DFT results

When orthorhombic Ti2AlSi3 [Amm2] is calculated with phonons alone in r2SCAN, at 300 K, the electron MFP at 300 K from r²SCAN is 11.7 nm.
When TaCoPtAl5 [Pmm2] is calculated with SOGGA11, the θ_D^el is 396.5 K.
We ran r2SCAN + spin-orbit coupling on SrCo2GeN [Cmcm] and found that its m_orb(Co) for M ∥ b is 0.045 μ_B and its local orbital moment on Co for spin quantisation along the c axis is 0.066 μ_B.
When AcAuAsH [P3m1] is calculated with r2SCAN, the energy above the hull (EAH) is 0.0 meV atom⁻¹, the crystal binding energy relative to isolated atoms is 3.94 eV per atom, the ρ is 10.31 g/cm3 and the formation energy per atom including spin-orbit coupling is -0.906 eV per atom.
We ran r2SCAN on tetragonal EuCrO4 [I4_1/amd] and found that its CIELAB lightness L* is 45, its a* coordinate in CIELAB color space is 0.00, its CIELAB b* (+ yellow, − blue) is -3 and its C* (CIELAB color) is 3.
We ran r2SCAN on tetragonal Ti3Fe2Ru [P4/mmm] and found that its avg. Bader vol. (Ti) is 9.5 Å3, its avg. Bader vol. (Fe) is 16.4 Å3 and its avg. Bader vol. (Ru) is 19.4 Å3.
We ran HSE06 + spin-orbit coupling on holes in hexagonal BaGeSi3O9 [P-6c2] and found that its absolute Seebeck coefficient S(T = 900 K) at doping level N = 1e+18 cm⁻³ is 794 μV/K, its absolute Seebeck coefficient S(T = 900 K) at doping level N = 1e+19 cm⁻³ is 596 μV/K, its absolute Seebeck coefficient S(T = 900 K) at doping level N = 1e+20 cm⁻³ is 397 μV/K and its absolute Seebeck coefficient S(T = 900 K) at doping level N = 1e+21 cm⁻³ is 201 μV/K.
We ran r2SCAN on the (110) surface of filled skutterudite Co4SnSb12 (a half layer of Co2Sb2 termination above 2 Sb) and found that its vacuum work function is 4.4 eV.
We ran r2SCAN on trigonal Ba3Sr6Zn [P-3m1] and found that its compression modulus is 11 GPa.
When the (110) surface of tetragonal MgZnSi2P4 [I-4] (P termination above ZnSi, from the bulk band edges) is calculated with r2SCAN, the surface ionization potential (IP) is 5.9 eV.
When orthorhombic CaMg2Bi2 [Fmmm] is calculated with PBEsol, the mean atomic volume is 29 Å^3/atom. Experiment gives CaMg2Bi2 (P-3m1) a volume of 29.76 Å³/atom (diffraction).
When rhombohedral SrCa2P [R-3m] is calculated with r2SCAN+rVV10, the calculated electronic band gap is 0.0 eV.
When monoclinic RaWF6 [C2/m] is calculated with r2SCAN+U, the saturation magnetization is 0.18 T.
We ran r2SCAN with independent particles and HSE06's gap, where absorption reaches 1 per μm on monoclinic Sr2GeO4 [P2_1/c] (remark: 0.35 eV above the gap) and found that its absorption onset (α = 1 μm⁻¹) is 5.83 eV.
When tetragonal BaCa8 [I4/mmm] is calculated with r2SCAN, the G is 8.4 GPa, the Young's modulus (Y) is 21.4 GPa, the Poisson coefficient is 0.28, the ρ is 1.86 g/cm3, the modulus of hydrostatic compression is 15.9 GPa and the universal elastic anisotropy index is 2.5.
We ran r2SCAN+rVV10 with HSE06 band edges on F on Se's site in Cu3Ga3Te4Se2 [C2] (site 2a at 0 0.25 0) and found that its (−1/+1) level relative to the valence band maximum is 0.71 eV and its (−1/+1) level's depth below the conduction band minimum is 0.60 eV.
When U2O2Cl5 [Cmmm] is calculated with r2SCAN (remark: doubtful), the DOS within ~0.2 eV of E_F is 0.631 states/eV per atom and the spin polarization ratio near the Fermi energy is 100 %.
When orthorhombic Li(NH3)2NH2 [C222_1] is calculated with r2SCAN+rVV10, the energy above the hull (EAH) is 20 meV atom⁻¹, the crystal binding energy relative to isolated atoms is 3.31 eV per atom and the ρ is 1.08 g/cm3.
We ran r2SCAN on Ti2CuB2 [Cmmm] and found that its stiffness coefficient c44 is 162 GPa, its stiffness coefficient c55 is 217 GPa and its stiffness coefficient c66 is 134 GPa.
We ran r2SCAN+rVV10 shifted to the HSE06 gap on trigonal Cs3TlW2S8 [P-3m1] and found that its index of refraction at 589 nm for light polarized perpendicular to the c-axis is 2.60 and its index of refraction along c at a wavelength of 589 nm is 2.54.
When monoclinic Mg2CdZnSe2S2 [C2] is calculated with r2SCAN+D3(BJ), the electron effective mass m* is 0.20 m0.
When AlAsO4 [C2221] is calculated with r2SCAN shifted to the HSE06 gap, the direct-transition absorption onset at α = 1 × 10⁴ cm⁻¹ is 7.18 eV, the calculated offset of the absorption onset above the band gap is 0.95 eV, the direct-transition absorption onset at α = 10 × 10⁴ cm⁻¹ is 7.49 eV, the α_dir(589 nm) is 0.00 per μm and the ideal solar cell efficiency for a 0.5 μm thick absorber with direct absorption only is 0.0 %.
When monoclinic PdGeS2Se [C2/m] is calculated with DD-RSH-CAM, the calculated electronic band gap is 2.4 eV.
We ran r2SCAN+U shifted to the HSE06 gap on monoclinic Na4Ni7(PO4)6 [Cm] and found that its b-axis refractive index at 589 nm is 1.69, its RI (λ = 589 nm, ⊥ ab plane) is 1.69 and its a-axis refractive index at 589 nm is 1.73.